Q: What does r2SCAN meta-GGA give for NaScRuH6 (#216)?
A: The net moment is 0.00 μB/atom.

Task: estimate the r2SCAN meta-GGA result for NaHf2S4 (#10).
Answer: volume 22.2 Å³/atom

Task: estimate the r2SCAN meta-GGA result for Pt2MnAl (I4/mmm).
Answer: density 13.51 g/cm³, energy above competing phases 27 meV/atom, cohesive energy 5.45 eV/atom and states at Fermi level 0.26 per eV per atom

Task: estimate the HSE06 hybrid DFT result for ordered Ag2Se0.5S0.5 (#11).
Answer: net moment 0.00 μB/atom

Task: estimate the r2SCAN meta-GGA result for LuNiGa (#62).
Answer: energy of formation -0.67 eV/atom

Task: estimate the r2SCAN meta-GGA result for Tc3Mn (#221).
Answer: density 10.44 g/cm³, cohesive energy 5.44 eV/atom and states at Fermi level 0.726 per eV per atom

Task: estimate the r2SCAN meta-GGA result for YNbN2 (#166).
Answer: volume 12.3 Å³/atom

Task: estimate the r2SCAN meta-GGA result for ZrRhSi (#189).
Answer: calculated band gap 0.00 eV
In experiments on ZrRhSi (Co2P type, Pnma), the band gap is 0 eV (a metal, no gap).

Task: estimate the G0W0 from r2SCAN result for CsRbS (#129).
Answer: calculated excess of the least direct gap over the band gap by G0W0, before the exciton 0.00 eV

Task: estimate the MACE-MPA-0 (machine-learned potential) result for GeSi2N4 (Cc) (-3% uniaxial strain along [001]).
Answer: energy relative to the unstrained cell 13.14 meV/atom and uniaxial stress, positive in tension -13.72 GPa

Q: What does r2SCAN+D3(BJ) give for a sheet of AuBr (P42/ncm) (3 layers)?
A: The cleavage energy is 0.28 J/m2.

Q: What does r2SCAN+U give for MnVReO7 (#146)?
A: The lesser of the donor's d share of the valence edge and the acceptor's d share of the conduction edge is 7 %.

Task: estimate the DFT-LDA result for Ir3Pt (#187).
Answer: lowest optical phonon at the zone centre (negative if imaginary) 65.93 cm⁻¹

Q: What does r2SCAN meta-GGA give for shcherbinaite (vanadium(V) oxide)?
A: The lattice constant a is 3.549 Å, the lattice constant b is 11.59 Å, the lattice constant c is 4.275 Å, the density is 3.436 g/cm³, the mean distance to the nearest neighbour is 1.697 Å and the shortest distance between two atoms is 1.590 Å.
Experimentally, V2O5 (Pmmn) has a = 3.562 Å (12 K, X-ray powder diffraction, on the paper's own axes) and a density of 3.357 g/cm³ (rhombic, 291 K).

Task: estimate the DFT (PBEsol) result for GaAl3N4 (P-4m2) (+2% uniaxial strain along [001]).
Answer: bulk modulus 193 GPa

Q: What does r2SCAN+rVV10 give for the (10-12) surface plane of LaCuPb (#194)?
A: The work function is 3.21 eV.